Calculated properties

| Crystal | Symmetry | System | Method | Remark | Result | lab value |
|---|---|---|---|---|---|---|
| MoIr5Pt3 | P42/mcm | (100) surface | DFT-r2SCAN | - | E_vac − E_F 5.26 eV | - |
| In1 La1 Mg2 Si1(100) | I4mm | 4.4-Å-thick slab | AM05 | - | E_vac − E_F 2.58 eV | - |
| CaZnHf2O6 | Imm2 | - | DFT-r2SCAN | without LO-TO splitting | top zone-centre optical mode 805 cm⁻¹ | - |
| K3 O1 Sb1 | P-1 | - | r²SCAN+rVV10 | - | density 2.84 g cm⁻³; energy relative to competing phases 12 meV/atom; E_coh per atom 2.76 eV per atom | - |
| hafnium disulfide | Pbca | - | revM06 | - | theoretical bandgap energy 3.66 eV | HfS2 (P-3m1): band gap 1.96 eV |
| Hf2 Nb3 Te4 | Cm | applied [001]–[010] shear of +3.6% | DFT-HSE06 | - | theoretical bandgap energy 0.00 eV | - |
| β-lithium beryllium silicate | - | for T = 300 K | DFT-r2SCAN | - | upper cut-off frequency enclosing 50% of the integrated spectral thermal conductivity κ(ω) 114 cm⁻¹; upper cut-off frequency enclosing 90% of the integrated spectral thermal conductivity κ(ω) 238 cm⁻¹ | - |
| As1 B4 N2 P1 | P3m1 | pressure: 6 GPa | PET-OMat-S (machine-learned potential) | without LO-TO splitting | top zone-centre optical mode 954 cm⁻¹ | - |
| K3InBi2 | Ibam | - | DFT-HSE06 | - | theoretical minimum direct energy gap 0.74 eV | - |
| Ag2 Mg1 Se4 Sn1 | I-42m | - | r²SCAN+rVV10 | - | zz component of the Sn electric-field-gradient tensor in its principal axis system 1.61 ×10²¹ V/m²; asymmetry parameter η of the Sn EFG tensor 0.00; zz component of the Se electric-field-gradient tensor in its principal axis system 28.7 ×10²¹ V/m²; asymmetry parameter η of the Se EFG tensor 0.12 | - |
| N6 Y1 Zr4 | Cmcm | - | DFT-r2SCAN | - | L* value 52; color coordinate a* -2; b* value -12; CIELAB chroma C* 13 | - |
| BaRh2Ge4S6 | Pbca | (100) surface, ending in S over Ge, from the bulk band edges | DFT-r2SCAN | - | surface electron affinity (EA) 3.77 eV | - |
| YSc4Sb5 | Immm | - | r²SCAN+rVV10 | - | ρ × λ (worst axis) 52.0 ×10⁻¹⁶ Ω m² | - |
| Ca2 Ga1 O6 Pt1 | R-3 | pressure: 12 GPa | rSCAN | - | theoretical bandgap energy 0.00 eV | - |
| Ir1 Mg2 Pt1 | P4/mmm | - | DFT-r2SCAN | - | compression modulus 147 GPa | - |
| Ba3 Na2 O16 P4 Zr1 | P-3 | - | DFT-r2SCAN | - | compression modulus 72 GPa | - |
| Au2 F8 Sr1 | I-4 | - | DFT-r2SCAN | - | average Sr vibrational frequency ω_av 121 cm⁻¹; average Au vibrational frequency ω_av 144 cm⁻¹; average F vibrational frequency ω_av 309 cm⁻¹ | - |
| Mo1 O8 V2 | Cm | - | r²SCAN+rVV10 shifted to the HSE06 gap | - | theoretical absorption onset energy minus bandgap 0.53 eV; photon energy hν at the 10 per micron onset of direct absorption 3.31 eV; α at 589 nm (direct transitions only) 0.00 per μm; theoretical maximum power conversion efficiency of a 0.5 μm thick solar cell from direct absorption 6.2 % | - |
| ordered Hf₀.₅Zr₀.₅N(001) | P4/mmm | - | DFT-PBEsol | - | E_surf 1.66 J/m² | - |
| Rb3Cr2NpSe6 | C2/m | - | r²SCAN+rVV10 | - | fully spin-polarised energy range at the top of the valence band 1.10 eV; onset of opposite-spin states above the bottom of the conduction band 0.70 eV | - |
| Sc2RuAuC | P4/mmm | - | DFT-r2SCAN | - | ρ × λ (worst axis) 17.6 ×10⁻¹⁶ Ω m² | - |
| graphite (C) | P63/mmc | at 600 K | r²SCAN+rVV10 | - | lattice thermal conductivity κ_L 410 W/m·K; lattice thermal conductivity κ_l in the absence of isotopic disorder 420 W/m·K; phonon thermal conductivity κ_ph in grains of size 100 nm 220 W/m·K; thermal diffusivity due to phonons 130 mm²/s; C_V 3.13 MJ/(m³ K); heat-capacity-weighted anharmonic linewidth (% of frequency) 0.40 | - |
| Cd3 O8 P2 | P-1 | - | DFT-r2SCAN | - | hole effective mass (harmonic mean over directions) 1.636 m₀; VRH shear modulus G 22.88 GPa; Hill-averaged Young's modulus 61.75 GPa; VRH Poisson's ratio 0.350; v_L (polycrystal) 4.406 km/s | - |
| Cu3 Mn2 Pt4 | C2/m | - | DFT-r2SCAN | - | logarithmic volume derivative of the magnetic moment 0.42; bulk modulus 188 GPa | - |
| As1 K4 Na2 Sb1 | P-6m2 | for T = 300 K | r²SCAN+rVV10 | - | κ_L along a in a single 100 nm grain 0.87 W/m·K; κ_L along b in a single 100 nm grain 0.87 W/m·K; single-grain lattice thermal conductivity κ_l (c axis, 100 nm grain) 0.75 W/m·K | - |
| As3 Ga6 P1 Sb2 | C222 | point defect As_Ga⁰ (next to 2 As and 2 Sb), pure-element reservoirs, 24-atom supercell | DFT (LDA) | doubtful: it includes the strain energy of another functional's geometry | defect formation energy 1.57 eV | - |
| FeScIn2O6 | R3 | - | r²SCAN+U and HSE06 | - | frequency of the strongest IR mode 420 cm⁻¹; band strength A of the most intense IR absorption 2233 km/mol; total infrared intensity 9291 km/mol; maximum polar LO phonon wavenumber 671 cm⁻¹ | - |
| C₂HO₂Br₃ | C2/c | - | r²SCAN+rVV10 | - | volume 18.8 Å3/atom | volume 19.52 Å³/atom (133 K, diffraction) |
| K2NaTlO3 | P21/c | (001) surface, ending in O over 2 K | DFT-r2SCAN | - | theoretical surface bandgap E_g 1.35 eV | - |
| yttrium ruthenate | Fd-3m | - | DFT-r2SCAN | - | volume 11.9 Å3/atom | - |
| Ac3 N6 P2 Tm1 | P-3m1 | - | DFT-r2SCAN | 4f levels left out | theoretical minimum direct energy gap 1.66 eV; theoretical band gap with SOC 1.45 eV; theoretical minimum vertical band gap in the presence of SOC 1.64 eV | - |
| I-Cu2WS4 | I-42m | N on S's site, in the growth that favours it most | r²SCAN+rVV10 with HSE06 band edges | - | formation energy E_f of the defect with charge +1 for a Fermi level at the top of the valence band 3.09 eV; formation energy E_f of the defect with charge 0 for a Fermi level at the top of the valence band 2.88 eV; formation energy E_f of the defect with charge -1 for a Fermi level at the top of the valence band 3.87 eV | - |